First-principles data

DD-r²SCANH with spin-orbit coupling run on orthorhombic lanthanum yttrium oxide [Pnma, No. 62] finished: calculated bandgap energy = 7.3 eV
DFT-r2SCAN run on ZrTiCuGa [F-43m] finished: first-neighbor distance r(Ti–Cu) = 2.78 angstrom, first-neighbor distance r(Zr–Cu) = 2.78 angstrom, first-neighbor distance r(Zr–Ga) = 2.78 angstrom
r²SCAN+rVV10 run on InGeTe3 [P-31m, No. 162] finished: c-axis lattice thermal conductivity at 300 K from the Boltzmann transport equation with r2SCAN = 0.76 W/m-K, cutoff MFP giving half of the total lattice thermal conductivity at 300 K by the BTE with the r2SCAN meta-GGA = 35.6 nm, four-phonon contribution to the total scattering rate of heat-carrying phonons at 300 K (BTE, r2SCAN) = 7.0 %; vs experiment: InGeTe3 (R-3): thermal conductivity 0.75 W/(m K) (polycrystal, 95% dense, 295 K, laser flash)
r²SCAN + SOC run on KAgZnCl4 [P2_1/m, No. 11] finished: SOC-induced valence-band spin splitting = 0.00 meV, k-linear spin-splitting coefficient of the valence band = 0.00 eV Å, SOC-induced conduction-band spin splitting = 0.00 meV, SOC-induced spin-splitting parameter α (conduction band) = 0.00 eV Å
DFT-r2SCAN run on LuSe2 [C2/m, No. 12] finished: total magnetic moment per atom = 0.0 μB per atom
RPA+ on r²SCAN's orbitals run on HfO2 (hafnium oxide), interstitial Ta diffusion, monoclinic, 5+ charge state (remark: this method missed its lab check) finished: migration energy E_m parallel to [1 0 1] = 2.54 eV
vdW-DF2 run on ZrZn2Si [P4/mmm, No. 123], lattice fixed to that of TiZn2Si finished: ρ_0λ within the basal plane = 11.80 10⁻¹⁶ Ω m², ρ_0λ along c = 15.44 10⁻¹⁶ Ω m²
r²SCAN+rVV10 run on Ia-3 Gd2O3(110) on F-43m GaSb(110) finished: work of separation W_sep = 0.584 J m⁻², shortest nearest-neighbor distance across the interface = 1.87 angstrom, interfacial dipole shift = -1.41 eV